* HfZrO4 (Cmmm): r²SCAN shear modulus μ 104 GPa, Young's modulus (Y) 268 GPa, Poisson coefficient 0.30, ρ 7.26 g/cm^3, inverse volume compressibility 216 GPa, universal elastic anisotropy index 1.7
* B2DyNi2 (C2/c): r²SCAN shear modulus μ 73.4 GPa, Young's modulus (Y) 193 GPa, Poisson coefficient 0.32, ρ 8.39 g/cm^3, inverse volume compressibility 174 GPa, universal elastic anisotropy index 0.87
* InY3Zn2 (P4/mmm): r²SCAN shear modulus μ 36.2 GPa, Young's modulus (Y) 91.5 GPa, Poisson coefficient 0.26, ρ 5.94 g/cm^3, inverse volume compressibility 64.6 GPa, universal elastic anisotropy index 1.1
* AlCrS3 (Cmc2_1): r2SCAN+rVV10 shear modulus μ 25.7 GPa, Young's modulus (Y) 65.0 GPa, Poisson coefficient 0.27, ρ 3.01 g/cm^3, inverse volume compressibility 37.6 GPa, universal elastic anisotropy index 4.1
* C15 Fe2Zr (Fd-3m): r²SCAN shear modulus μ 85 GPa, Young's modulus (Y) 210 GPa; vs experiment: shear modulus 75.6 GPa (longitudinal and transverse sound velocities), Young's modulus 186 GPa (polycrystal, sound velocities)
* Ca2PrRh (Cmcm): r²SCAN shear modulus μ 17 GPa, Young's modulus (Y) 43 GPa
* AlBiCl6 (P2_1/c): r2SCAN+rVV10 shear modulus μ 7.2 GPa, Young's modulus (Y) 17.9 GPa, Poisson coefficient 0.24, ρ 3.28 g/cm^3, inverse volume compressibility 9.2 GPa, universal elastic anisotropy index 1.2
* ClDyS (P2_1/c): r²SCAN shear modulus μ 26.8 GPa, Young's modulus (Y) 70.0 GPa, Poisson coefficient 0.31, ρ 5.19 g/cm^3, inverse volume compressibility 58.5 GPa, universal elastic anisotropy index 0.78